{"formula": "BeNbSi", "sg": "P6₃/mmc", "xc": "r2SCAN", "volumetric mass density [g/cm^3]": 5.58, "E_hull (compound itself excluded from the hull) [meV per atom]": 60, "atomization energy per atom [eV atom⁻¹]": 5.40, "total DOS at the Fermi energy [per eV per atom]": 0.32}
{"formula": "MnLiRbI₄", "sg": "I4̄", "xc": "r²SCAN+U", "volumetric mass density [g/cm^3]": 3.47, "E_hull (compound itself excluded from the hull) [meV per atom]": 39}
{"formula": "BiMgBaH", "sg": "P3m1", "xc": "r2SCAN", "calculated energy gap [eV]": 1.87}
{"formula": "FeRe₂Sr₃O₉", "sg": "P6₃mc", "xc": "PBE+U", "largest local spin magnetic moment μ_spin [Bohr magnetons]": 3.750}
{"formula": "Ga₃Pt₅", "sg": "Cmmm", "case": "Si_{Ga} center (next to 2 Ga and 10 Pt), 1 in every 12 substituted", "xc": "PBEsol", "average DOS within approximately ±0.4 eV of the Fermi level [states/eV per atom]": 0.315}
{"formula": "hcp Y", "sg": "P63/mmc", "case": "+1% biaxial strain in the (0001) plane", "xc": "r2SCAN", "room-temperature resistivity [μΩ cm]": 56.2, "measured": "unstrained Y (P63/mmc): resistivity 59.6 μΩ cm (polycrystal, 295 K, handbook value)"}
{"formula": "NbSiAs", "sg": "P4/nmm", "case": "-1% biaxial strain in the (001) plane", "xc": "PBEsol", "ρ0 × λ (∥ c) [10⁻¹⁶ Ω m²]": 67.34, "elastic strain energy [meV per atom]": 3.650, "mean in-plane stress σ∥ (positive = tensile) [GPa]": -3.808}
{"formula": "MoHfN₂", "sg": "P6̄m2", "xc": "PET-OMAD-S (machine-learned potential)", "minimum optical phonon frequency ω_min at the Γ point (imaginary modes negative) [cm⁻¹]": 123.5}
{"formula": "Al₂CuTi", "sg": "P4/mmm", "xc": "PBE", "remark": "without LO-TO splitting", "highest-frequency Γ mode without LO–TO splitting [cm⁻¹]": 286}
{"formula": "Cd₂BaCSe", "sg": "P3m1", "case": "I_{Se} center, -1% biaxial strain in the (0001) plane (indexed on the ordered cell), 1 in 6", "xc": "PBEsol+D3", "remark": "doubtful", "total magnetic moment per cell [Bohr magnetons]": 0.004, "largest local spin magnetic moment μ_spin [Bohr magnetons]": 0.000}
{"formula": "Sr2MgWO6", "sg": "I4/m", "xc": "DD-r²SCANH with spin-orbit coupling", "DD-r²SCANH direct–fundamental gap difference Eg,dir − Eg [eV]": 0.02}
{"formula": "NbSi", "sg": "Cmcm", "xc": "r2SCAN", "cell volume per atom [Å3/atom]": 15.3}
{"formula": "C–Si in Ga33In3N36", "xc": "VASP (HSE06 on PBE+U geometries)", "level position in the gap, Et − E_VBM [eV]": 0.2872, "hole capture barrier ΔEb [eV]": 0.00695, "emitted photon energy hν [eV]": 2.21, "radiative capture coefficient for electrons [10⁻¹³ cm³/s]": 3.57}
{"formula": "lead metaniobate (PbNb₂O₆)", "sg": "C2/c", "xc": "r2SCAN", "electronic part of the relative permittivity (εel)": 5.72, "frequency of the lowest Γ-point optical mode [cm⁻¹]": 55, "highest Γ-point phonon frequency including LO–TO splitting [cm⁻¹]": 886}
{"formula": "CsBr₄Cl", "sg": "P2₁/m", "xc": "r²SCAN+rVV10 with independent particles and HSE06's gap, at 589 nm", "Δn at 589 nm (for hν < direct Eg)": 0.915, "real part of the refractive index at 589 nm (provided the direct gap exceeds the photon energy)": 2.25}
{"formula": "Cd₂KIO₆", "sg": "R3", "xc": "r2SCAN", "volumetric mass density [g/cm^3]": 5.65, "E_hull (compound itself excluded from the hull) [meV per atom]": -4, "atomization energy per atom [eV atom⁻¹]": 3.16}